Simulation summary

Within r2SCAN+rVV10, MoRb₂Se₂S (C2/m) is found to have a total magnetic moment per atom of 0.00 μB/atom. VGaBeO₄ (Cmcm) was studied in r2SCAN+U, where its total magnetic moment per atom equals 0.00 μB/atom. Within DFT (PBEsol), Mo₂Ti₂C₃ (C2/m) is found to have a total magnetic moment per atom of 0.00 μB/atom. Within r2SCAN meta-GGA, Co₂Tb₂I (P6₃/mmc) (remark: 4f moments left out; the magnetic order is undecided) is found to have a total magnetic moment per atom of 0.55 μB/atom. Within r2SCAN+U, SnScCo₂O₆ (R3) is found to have a total magnetic moment per atom of 0.30 μB/atom. Ga₁₄Th₆RbCs₂ (P6/mmm) was studied in r2SCAN+rVV10, where its total magnetic moment per atom equals 0.00 μB/atom. PuN₃O₆ (R3m) was studied in r2SCAN+U, where its total magnetic moment per atom equals 0.00 μB/atom. Within r2SCAN meta-GGA, MgMnPt4Au2N2 (I4/mmm) (remark: not the ground state) is found to have a total magnetic moment per atom of 0.38 μB/atom. Within r2SCAN meta-GGA, CeUZn2Sb2O2 (P4mm) is found to have a total magnetic moment per atom of 0.50 μB/atom. Within r2SCAN meta-GGA, Mg₅Sr (P6₃/mmc) is found to have a total magnetic moment per atom of 0.00 μB/atom. Within DFT (PBEsol), Fe₂CoSi (Fm-3m) is found to have a total magnetic moment per atom of 1.06 μB/atom. In experiments on Fe2CoSi (Fm-3m), the saturation moment per atom is 1.3 μB (polycrystal, 1.8 K, SQUID saturation magnetization). Within r2SCAN meta-GGA, Pd₂Ni₃Nb (Cmmm) is found to have a total magnetic moment per atom of 0.00 μB/atom. CoMn₃ (P4₂/mnm) was studied in r2SCAN meta-GGA, where its total magnetic moment per atom equals 0.00 μB/atom. Within r2SCAN meta-GGA, Ca₂LaCd₂Ge₂O₁₂As (I4₁/acd) is found to have a total magnetic moment per atom of 0.00 μB/atom. Within r2SCAN+U, V₃AgCeCa₃O₁₃ (P-1) is found to have a total magnetic moment per atom of 0.00 μB/atom. Mn₂N (dimanganese nitride) (Pnnm) (+1% biaxial strain in the (001) plane) was studied in MS2, where its total magnetic moment per atom equals 1.59 μB/atom. Within r2SCAN+rVV10, EuNaFr₂Cl₆ (Fm-3m) is found to have a total magnetic moment per atom of 0.60 μB/atom. Sc₂GeS₃ (P-3m1) was studied in r2SCAN meta-GGA, where its total magnetic moment per atom equals 0.00 μB/atom. Pd₃Sc₂ (Cmcm) was studied in r2SCAN meta-GGA, where its total magnetic moment per atom equals 0.00 μB/atom. Within r2SCAN meta-GGA, Ca₄YbO₁₀B₃ (Cm) is found to have a total magnetic moment per atom of 0.06 μB/atom. Within SCAN+rVV10, Cr₂Cu₂Sr₂TeS₅ (Pm) (on the lattice of Ba2Cu2Cr2TeS5) is found to have a total magnetic moment per atom of 0.50 μB/atom. RuIr2O7 (P21/c) was studied in r2SCAN+rVV10, where its total magnetic moment per atom equals 0.00 μB/atom. Within HSE06 hybrid DFT, CdCN₂ (cadmium cyanamide) (R-3m) is found to have a total magnetic moment per atom of 0.00 μB/atom. Within r2SCAN meta-GGA, WLuN₃ (Pnma) is found to have a total magnetic moment per atom of 0.00 μB/atom. Ni₂Pt₅Co₂Ru (P2/m) was studied in optB86b-vdW, where its total magnetic moment per atom equals 0.65 μB/atom. CoCr₃Ta₂ (R-3m) was studied in r2SCAN meta-GGA, where its total magnetic moment per atom equals 0.57 μB/atom. Within r2SCAN+rVV10, CrSiS₃ (R-3) is found to have a total magnetic moment per atom of 0.00 μB/atom. ZnNi₅Fe₄ (P4/m) was studied in r2SCAN meta-GGA, where its total magnetic moment per atom equals 1.46 μB/atom. Within r2SCAN meta-GGA, CrMo₄Si₃ (I4/mcm) is found to have a total magnetic moment per atom of 0.00 μB/atom. Within r2SCAN meta-GGA, Zr₃MgLi₄N₆ (Cm) is found to have a total magnetic moment per atom of 0.00 μB/atom. Pd₂Sc₇Te₂ (Imm2) was studied in r2SCAN meta-GGA (remark: the magnetic order is undecided), where its total magnetic moment per atom equals 0.06 μB/atom. FePbO₃ (Pm-3m) was studied in DFT-LDA, where its total magnetic moment per atom equals 0.68 μB/atom.